cubic LaZn in Pm-3m, at 2 GPa by PBEsol -> mean atomic volume 24.2 A^3/atom [expt.: LaZn (Pm-3m) at ambient pressure: volume 26.37 Å³/atom (diffraction)]
cubic CaHfMoH₆ in F-43m by r2SCAN -> mean atomic volume 9.2 A^3/atom
monoclinic AgCa₂YS₄ in P2/m by r2SCAN -> mean atomic volume 22.3 A^3/atom
monoclinic Ba₂Ca₂Ni₃C₅ in C2/m by r2SCAN -> mean atomic volume 18.0 A^3/atom
cubic Nb₃Sb in Pm-3n, uniaxial [001] strain of -2.4% by PBEsol -> mean atomic volume 17.7 A^3/atom [expt.: unstrained Nb3Sb (Pm-3n): volume 18.24 Å³/atom (diffraction)]
hcp magnesium metal by revPBE -> mean atomic volume 23.4 A^3/atom [expt.: volume 23.24 Å³/atom (diffraction)]
O3-NaScO₂ by PET-OMAD-S (machine-learned potential) -> mean atomic volume 11.6 A^3/atom [expt.: volume 11.77 Å³/atom (diffraction)]
A15 Mo₃Ge in Pm-3n by LDA -> mean atomic volume 14.5 A^3/atom
Lu2CBr2 in R-3m by r2SCAN+rVV10 -> mean atomic volume 21.9 A^3/atom
tetragonal LaPt₃B in P4mm by r2SCAN -> mean atomic volume 16.8 A^3/atom
rhombohedral Li₃AlF₆ (trilithium hexafluoroaluminate) in R3 by r2SCAN -> mean atomic volume 9.2 A^3/atom
rhombohedral LiZrTe₂ in R-3m by HSE06 -> mean atomic volume 24.8 A^3/atom
rhombohedral PtSnO₂ in R-3m by r2SCAN -> mean atomic volume 14.7 A^3/atom
triclinic Hg₂HfCl₆ in P-1 by rev-vdW-DF2 -> mean atomic volume 27.0 A^3/atom
orthorhombic Na₆Te₅ in Imm2 by r2SCAN -> mean atomic volume 32.0 A^3/atom
ilmenite magnesium metastannate by PET-OMat-S (machine-learned potential) -> mean atomic volume 11.7 A^3/atom
orthorhombic SiCO₄ in Cmmm, at 2 GPa by PBE+D3(BJ) -> mean atomic volume 7.5 A^3/atom
tetragonal CsIrAuAs in P4/nmm by r2SCAN -> mean atomic volume 26.7 A^3/atom
rhombohedral MgCdSe₂ in R-3m by PBEsol -> mean atomic volume 21.4 A^3/atom
α-germanium monotelluride, uniaxial [1-100] strain of -2% by r2SCAN -> mean atomic volume 27.8 A^3/atom [expt.: unstrained GeTe (Fm-3m): volume 27.27 Å³/atom (diffraction)]
hexagonal CaRh₃B₂ in P6/mmm by r2SCAN -> mean atomic volume 13.0 A^3/atom [expt.: volume 12.98 Å³/atom (diffraction)]
orthorhombic Cs₂HfO₃ in Cmcm by r2SCAN+rVV10 -> mean atomic volume 21.0 A^3/atom
monoclinic CsPtI₅ in C2/m by r2SCAN+rVV10 -> mean atomic volume 38.8 A^3/atom
c-boron arsenide, uniaxial [111] strain of +3.6% by PBEsol -> mean atomic volume 14.0 A^3/atom [expt.: unstrained BAs (F-43m): volume 13.63 Å³/atom (diffraction)]
orthorhombic K₂AuInSb₂ in Pmm2 by HSEsol -> mean atomic volume 33.9 A^3/atom
BiSiTe3 in P-31m by r2SCAN+rVV10 -> mean atomic volume 33.7 A^3/atom
TiNb2Ru3 in P4/mmm by PBEsol -> mean atomic volume 15.0 A^3/atom
rhombohedral Mo₃TeSe₃ in R-3 by r2SCAN+rVV10 -> mean atomic volume 22.1 A^3/atom
trigonal CSi₃ in P3m1 by LDA -> mean atomic volume 14.1 A^3/atom
cubic ThRhBi in F-43m by r2SCAN -> mean atomic volume 26.1 A^3/atom
antifluorite lithium sulphide, (111) in-plane biaxial strain of +2.4% by PBEsol -> mean atomic volume 15.6 A^3/atom [expt.: unstrained Li2S (Fm-3m): volume 15.62 Å³/atom (diffraction)]
cubic Cd₃HgTe₄ in P-43m by PBEsol -> mean atomic volume 34.3 A^3/atom